Within DFT (LDA), antifluorite K2Te (pressure: 4.5 GPa) is found to have a volume of 34.6 Å³ per atom. In experiments on K2Te (Fm-3m) at ambient pressure, the volume is 45.15 Å³/atom (diffraction).
cubic Ir4Ga3Si (Im-3m) was studied in DFT-r2SCAN, where its density equals 15.24 g/cm³, its energy above competing phases equals 164 meV/atom, its cohesive energy equals 5.56 eV/atom and its states at Fermi level equals 0.60 per eV per atom.
A sheet of GeSnI4 was studied in PBEsol+D3 (remark: doubtful), where its hole mass (harmonic mean over directions) equals 1.205 m_e.
ZnO (F-43m) (+1.2% uniaxial strain along [110]) was studied in Tersoff (force field), where its energy relative to the unstrained cell equals 0.462 meV/atom and its uniaxial stress, positive in tension equals 0.784 GPa.
orthorhombic NaLiAu (Fmmm) was studied in DFT-r2SCAN, where its volume equals 21.4 Å³ per atom.
Within DFT-HSE06, SrZrN2 (P4/nmm) is found to have a formation energy of -1.41 eV per atom.
orthorhombic NiPd3O6 (Immm) was studied in r2SCAN+U, where its density equals 7.27 g/cm³ and its states at Fermi level equals 0.156 per eV per atom.
An isolated sheet of BiSbIBr5 was studied in DFT (LDA) (remark: doubtful), where its electron affinity equals 4.36 eV.
Within evGW0 from r2SCAN, triclinic HgGaF4 (P-1) is found to have a least direct gap by evGW0 of 6.24 eV.
rhombohedral Al2NP (R3m) (-2.4% (0001) biaxial strain, out-of-plane dimension fixed) was studied in PBE+D3(BJ), where its mean distance to the nearest neighbour equals 2.001 Å, its shortest distance from P to its first shell of neighbours equals 2.222 Å and its longest distance from P to its first shell of neighbours equals 2.311 Å.
tetragonal ReAlGe (I4mm) (element: Ge) was studied in a learned potential, harmonic, on a structure that the potential relaxed and DFT didn't, where its lowest optical phonon at Γ (negative if imaginary) by a learned potential equals 187 cm⁻¹, its highest phonon at Γ without the LO shift by a learned potential equals 396 cm⁻¹, its lowest phonon among the waves that double the cell (negative if imaginary) by a learned potential equals 126 cm⁻¹, its most imaginary phonon (negative, or 0 if there is none) by a learned potential equals 0 cm⁻¹, its top of the phonon spectrum by a learned potential equals 409 cm⁻¹ and its mean phonon frequency by a learned potential equals 226 cm⁻¹.
Within DFT-r2SCAN, tetragonal NaLiIn2Sn2 (P-4m2) is found to have a volume of 26.9 Å³ per atom.
trigonal PbSi3C4 (P3m1) was studied in DFT-PBE (remark: doubtful), where its static dielectric constant equals 12.9.
Within PET-OMat-S+D3(BJ) (machine-learned potential), an isolated sheet of GeSSe (two monolayers in the same orientation, sulfur above selenium) is found to have a binding energy of the two layers of 0.211 J/m².
CuAu-type InGaP2 ((001) biaxial strain, ε = +1.5%) was studied in rev-vdW-DF2, where its volume equals 23.5 Å³ per atom.
cubic LaLu3S4 (Pm-3m) was studied in PET-OMat-S (machine-learned potential), where its formation energy equals -1.87 eV per atom.